Within DFT-HSE06, a substitutional tantalum impurity at the molybdenum site neighboring a substitutional carbon impurity at the sulfur site in 2H-MoS2 is found to have a binding energy (positive if they attract) (Fermi level at the valence band's top) of -0.18 eV, a binding energy (positive if they attract) (Fermi level at mid-gap) of -0.27 eV, a binding energy (positive if they attract) (Fermi level at the conduction band's bottom) of -0.77 eV and a binding energy (positive if they attract) (between neutral defects) of -0.18 eV.

Hf4AuSb (C2/m) was studied in DFT-r2SCAN, where its states at the Fermi level equals 0.51 per eV per atom.

C14H9LaN2O10 (P-1) was studied in r2SCAN+rVV10, where its energy of formation equals -0.81 eV per atom.

Within r2SCAN+rVV10, NaSn2IBr4 (C2/m) is found to have a field gradient Vzz (Na) of 0.29 ×10²¹ V/m², a field gradient's asymmetry (Na) of 0.69, a quadrupole coupling size (Na) of 0.732 MHz, a highest NQR line (Na) of 0.394 MHz, a field gradient Vzz (Sn) of 7.01 ×10²¹ V/m² and a field gradient's asymmetry (Sn) of 0.36.

mullite-type Bi2Fe2Ga2O9(001) surface (terminated by half a layer of Bi2O2, with 2 O beneath, from the bulk band edges) was studied in r2SCAN+U, where its surface electron affinity equals 2.71 eV.

β-Li3PO4 (Pmn21) (at 300 K) was studied in DFT-r2SCAN, where its cubic forces at classical thermal displacements percent of harmonic equals 15, its four phonon percent of heat carrying phonons scattering equals 6 and its tunnelling percent of conductivity equals 2.

Within DFT-r2SCAN, double perovskite Ba2LaIrO6 (R-3) is found to have a Curie temperature of 221 K, a mean field temperature of 281 K, a Curie Weiss temperature of 281 K and a magnon bandwidth of 99 meV.

Ba2MgNiIn6 (R-3m) was studied in DFT-r2SCAN, where its electrons per atom (filled shells, Ba 5p) equals 6.0, its band centre from the Fermi level (filled shells, Ba 5p) equals -14.31 eV, its electrons per atom (filled shells, Ni 3d) equals 9.0, its band centre from the Fermi level (filled shells, Ni 3d) equals -1.88 eV, its electrons per atom (filled shells, In 5s) equals 1.3 and its band centre from the Fermi level (filled shells, In 5s) equals -5.37 eV.

Ca3GaBi3 (Pnma) was studied in r2SCAN+rVV10, where its electrons per atom (filled shells, Ga 4s) equals 1.2, its band centre from the Fermi level (filled shells, Ga 4s) equals -6.84 eV, its electrons per atom (filled shells, Ga 4p) equals 2.1, its electrons per atom (filled shells, Bi 6s) equals 1.8, its band centre from the Fermi level (filled shells, Bi 6s) equals -10.86 eV and its electrons per atom (filled shells, Bi 6p) equals 4.4.

FeSbO2F2(110) surface (C2/c) (terminated by half a layer of F, with half a layer of Fe, F, half a layer of F and SbO beneath) was studied in r2SCAN+U, where its outer atoms move out from slab middle (F) equals 0.27 Å.

Within r2SCAN+rVV10, TaBS (R-3m) is found to have a nearest neighbours (B–B) of 1.85 Å, a nearest neighbours (Ta–B) of 2.42 Å and a nearest neighbours (Ta–S) of 2.46 Å.

Within r2SCAN+rVV10 shifted to the HSE06 gap, C18H16CdN14O2 (P-1) is found to have a refractive index at long wavelengths of 1.85, an electronic permittivity of 3.42, a refractive index at 589 nm of 1.91, a birefringence at long wavelengths of 0.544, a birefringence at 589 nm of 0.641 and a Abbe number of 17.

CsCl-type ScPt (gap: HSE06) was studied in an index that was given by hand (remark: with an index that was given by hand), where its mask's difference in best focus between two pitches equals 7.1 nm, its thickness for an optical density of 3 at 193 nm equals 66 nm, its contrast of the mask's dense lines equals 96.4 %, its film's refractive index n at 193 nm equals 1.60 and its film's extinction coefficient k at 193 nm equals 1.65.

FeNi5 (C2/m) was studied in DFT-r2SCAN, where its shear modulus equals 99.1 GPa, its Young's modulus equals 257 GPa, its Poisson ratio equals 0.30, its density equals 9.01 g/cm³, its hydrostatic bulk modulus equals 212 GPa and its universal anisotropy index equals 1.1.

Ta7Hg2C6 (P-3m1) (nonmagnetic calculation) was studied in DFT-r2SCAN, where its volume equals 13.0 Å³ per atom.

Within DFT-r2SCAN, BaPdSn4 (Cmcm) is found to have a states at Fermi level with spin-orbit coupling of 0.46 per eV per atom.

Within PET-OMAD-S (machine-learned potential), CuSbTe (Pnma) is found to have a bulk modulus of 50 GPa.

Within DFT-r2SCAN, Ba5(PO4)3Cl (P63/m) is found to have a distance to the next valence band of 0.00 eV.

Nb5Au4Si4 (I4/m) was studied in DFT-r2SCAN, where its nearest neighbours (Au–Si) equals 2.48 Å and its nearest neighbours (Nb–Si) equals 2.62 Å.

Within DFT-r2SCAN, Sr2Ir4SnAs3 (P-4m2) is found to have a volume of 19.4 Å³ per atom.

KGaP4O12 (C2/m) was studied in DFT-r2SCAN, where its field gradient Vzz (K) equals 1.08 ×10²¹ V/m², its field gradient's asymmetry (K) equals 0.92, its quadrupole coupling size (K) equals 1.58 MHz, its highest NQR line (K) equals 0.895 MHz, its field gradient Vzz (Ga) equals -2.85 ×10²¹ V/m² and its field gradient's asymmetry (Ga) equals 0.81.

When K2SiF6 (Fm-3m) is measured, the optical gap is 9.6 eV (powder, 7.3 K, exciton peak in synchrotron VUV luminescence excitation spectrum). Within DFT-HSE06, hieratite (K2SiF6) is found to have a calculated band gap of 9.91 eV.

amorphous Si88Al12 oxynitride with 69% N was studied in DFT-r2SCAN (remark: a learned potential made the glass), where its static dielectric constant equals 7.902.

SrBiO2(NO3) (Cm) was studied in DFT-HSE06, where its calculated band gap equals 3.27 eV.

Sr3GaSb (C2/m) was studied in DFT-HSE06, where its calculated band gap equals 0.00 eV.

La8As2Sb2SeS3 (C2/m) was studied in DFT-HSE06, where its calculated band gap equals 0.00 eV.

Cm2Br3 (C2/m) was studied in r2SCAN+rVV10, where its mean electron mass equals 5.30 electron masses.

Al4Sb3P (P-43m) was studied in DFT-r2SCAN, where its energy of formation equals -0.34 eV per atom.

ScIn2Ga (P4/mmm) was studied in DFT-r2SCAN, where its reflectance (450 nm) equals 63 %, its reflectance (550 nm) equals 70 %, its reflectance (633 nm) equals 72 % and its reflectance (650 nm) equals 71 %.

Within optB88-vdW, B4P3Bi (I-42m) is found to have a calculated smallest direct gap of 1.135 eV.

Within DFT-r2SCAN, PbZrO3 (Pnma) is found to have a hole mass (along b) of 0.80 m_e, a hole mass (along c) of 1.1 m_e and a hole mass (along a) of 1.1 m_e.

Within DFT-r2SCAN, a substitutional manganese impurity at the gallium site neighboring a substitutional indium impurity at the gallium site in GaN is found to have a transition level above valence band (+2/+1) of 0.38 eV, a transition level above valence band (+1/0) of 0.80 eV and a transition level above valence band (0/-1) of 1.56 eV.